Computed values

| compound | space group | case | theory | remark | highest optical phonon frequency at Γ [cm^-1] | expt. |
|---|---|---|---|---|---|---|
| LiAlSi4O10 | P2/c | - | DFT (r2SCAN) | without LO-TO splitting | 1212 | - |
| epsilon-Cu3Sn | Pmmn, No. 59 | (010) in-plane biaxial strain of -3.6%, no out-of-plane cell relaxation | MACE-MPA-0 (machine-learned potential) | without LO-TO splitting | 248 | - |
| ζ-N3Ti4 | - | - | DFT (r2SCAN) | without LO-TO splitting | 607 | - |
| AsIn4NPSb | Cm, No. 8 | +0.75% [010] uniaxial strain | DFT (r2SCAN) | without LO-TO splitting | 496 | - |
| MgTe7Zn6 | R3m, No. 160 | - | PET-OMat-S (machine-learned potential) | without LO-TO splitting | 276 | - |
| Co4Ti3 | I4/mmm, No. 139 | - | BEEF-vdW | without LO-TO splitting | 280 | - |
| Sc4Ag2PdAl | R-3m | - | SevenNet-0 (machine-learned potential) | without LO-TO splitting | 210 | - |
| Mg3AgGa2Al3 | P-62m | - | DFT (PBEsol) | without LO-TO splitting | 287 | - |
| GeMg2O4 | P4_122, No. 91 | - | hybrid DFT (HSE06) | without LO-TO splitting | 740 | GeMg2O4 (Fd-3m): highest zone-centre phonon 777 cm⁻¹ (powder, Raman) |
| LaRhSi2 | Cmcm | - | DFT (r2SCAN) | without LO-TO splitting | 361 | - |
| Al2SSe | R3m, No. 160 | - | DFT (PBEsol) | without LO-TO splitting | 395 | - |
| Al3InN3Sb | Cm, No. 8 | - | DFT (PBEsol) | without LO-TO splitting | 796 | - |